{"formula": "monoclinic Mg-Pd-Au compound Mg₂Pd₃Au₄", "sg": "C2/m, No. 12", "xc": "r2SCAN", "computed band gap including spin-orbit coupling [eV]": 0.00}
{"formula": "tetragonal ThAsSe", "sg": "P4/nmm, No. 129", "xc": "r2SCAN", "computed band gap including spin-orbit coupling [eV]": 0.00, "experiment": "band gap = 0 eV (metallic, no gap)"}
{"formula": "cubic ordered CdTe₀.₈₇₅Se₀.₁₂₅", "sg": "F4̄3m, No. 216", "xc": "HSE06", "computed band gap including spin-orbit coupling [eV]": 1.10}
{"formula": "La2Ir2Au", "sg": "Immm", "xc": "r2SCAN", "computed band gap including spin-orbit coupling [eV]": 0.00}
{"formula": "CoAlOsO6", "sg": "P-31c", "xc": "r²SCAN+U", "computed band gap including spin-orbit coupling [eV]": 0.00}
{"formula": "tetragonal Zr-Ta compound Zr₃Ta₄", "sg": "I4/mmm, No. 139", "xc": "r2SCAN", "computed band gap including spin-orbit coupling [eV]": 0.00}
{"formula": "Cd₀.₃₇₁Hg₀.₆₂₉Te", "sg": "F4̄3m, No. 216", "case": "randomly substituted solid solution", "xc": "HSE06", "computed band gap including spin-orbit coupling [eV]": 0.25, "computed Eg bowing factor [eV]": 0.10}
{"formula": "LaCoSn3", "sg": "Cmmm", "xc": "r2SCAN", "computed band gap including spin-orbit coupling [eV]": 0.00}
{"formula": "CaIrSn", "sg": "P4/nmm", "xc": "r²SCAN+rVV10", "computed band gap including spin-orbit coupling [eV]": 0.00}
{"formula": "CaRh6Sb3As", "sg": "P-6m2", "xc": "r2SCAN", "computed band gap including spin-orbit coupling [eV]": 0.00}
{"formula": "monoclinic Y₃SiTe₂", "sg": "C2/c, No. 15", "xc": "HSE06", "computed band gap including spin-orbit coupling [eV]": 0.00}
{"formula": "orthorhombic Au₃In₂Ge (gold indium germanide)", "sg": "Cmc2₁, No. 36", "xc": "r2SCAN", "computed band gap including spin-orbit coupling [eV]": 0.00}
{"formula": "orthorhombic LaBiScO₂ (lanthanum bismuth scandium oxide)", "sg": "Cmcm, No. 63", "xc": "HSE06", "computed band gap including spin-orbit coupling [eV]": 0.00}
{"formula": "monoclinic ordered Sc₃AsTe₁.₅Se₀.₅", "sg": "C2/m, No. 12", "xc": "HSE06", "computed band gap including spin-orbit coupling [eV]": 0.00}
{"formula": "AlTa₀.₁Nb₀.₉O₄", "sg": "C2/m, No. 12", "case": "randomly substituted solid solution", "xc": "HSE06", "computed band gap including spin-orbit coupling [eV]": 5.12, "computed direct gap Eg^dir [eV]": 5.39, "computed Eg bowing factor [eV]": 0.82}
{"formula": "monoclinic ScTe₂ (scandium telluride)", "sg": "C2/m, No. 12", "xc": "HSE06", "computed band gap including spin-orbit coupling [eV]": 0.00}